Simulation summary

r2SCAN+U run on FeCu2Li3O6 in #12 finished: volume per atom = 8.8 Å³/atom
HSE06 run on Nb2SrCa3O9 in #164 finished: volume per atom = 15.0 Å³/atom
r2SCAN+rVV10 run on AsF5 in #87 finished: volume per atom = 12.2 Å³/atom; vs observed: AsF5 (P63/mmc): volume 15.42 Å³/atom (diffraction)
r²SCAN run on Zr5K4O12 in #164 finished: volume per atom = 14.7 Å³/atom; vs observed: volume 14.58 Å³/atom (diffraction)
r2SCAN+D3(BJ) run on Pt3PdS8 in #164 finished: volume per atom = 18.4 Å³/atom
rigid-ion Morse (force field) run on anticotunnite Li2O finished: volume per atom = 7.8 Å³/atom; vs observed: Li2O (Fm-3m): volume 8.26 Å³/atom (diffraction)
HSE06 run on NbBaS3 in #221, (001) biaxial strain, ε = +1.5% finished: volume per atom = 23.3 Å³/atom
r²SCAN run on Sr3Ni4Ga4 in I-43m finished: volume per atom = 19.4 Å³/atom
GFN1-xTB (tight binding) run on TiMo2S8 in P-3m1 finished: volume per atom = 22.5 Å³/atom
r²SCAN run on SnNiNa2O4 in #10, parallel spins finished: volume per atom = 11.2 Å³/atom
r2SCAN+D4 run on ThLi2Rb2O4 in #12 finished: volume per atom = 17.0 Å³/atom
PET-MAD-S 1.6 (machine-learned potential) run on ordered ZrHf0.75Ti0.25Ge in #121 finished: volume per atom = 19.7 Å³/atom
SOGGA11 run on Sc3AlN4 in Pm-3m finished: volume per atom = 10.8 Å³/atom
BLYP run on Al2InN3 in #156, pressurized to 4.5 GPa finished: volume per atom = 12.5 Å³/atom
r²SCAN run on Al5PdNiSr in #44 finished: volume per atom = 18.1 Å³/atom
r²SCAN run on KTlIrF6 in P-31c finished: volume per atom = 18.3 Å³/atom
SevenNet-0 (machine-learned potential) run on ordered BeHg0.5Zn0.5Te2 in #156 finished: volume per atom = 27.5 Å³/atom
PET-MAD-S 1.6 (machine-learned potential) run on BiZnCs in #129 finished: volume per atom = 35.9 Å³/atom
HSE06 run on TaLiO2 in #194 finished: volume per atom = 9.4 Å³/atom
r2SCAN+rVV10 run on UCl3·7H2O in P-1 finished: volume per atom = 10.5 Å³/atom
AM05 run on BaAs3 in C2/m, -1% uniaxial strain along [001] finished: volume per atom = 27.5 Å³/atom
r2SCAN+rVV10 run on Hg6AlBF8As2Te2 in #156 finished: volume per atom = 21.5 Å³/atom
r²SCAN run on D019 GaFe3 in #194 finished: volume per atom = 12.2 Å³/atom; vs observed: GaFe3 (Pm-3m): volume 12.67 Å³/atom (diffraction)
r2SCAN+rVV10 run on ordered Rb0.8K0.2At in #71 finished: volume per atom = 51.0 Å³/atom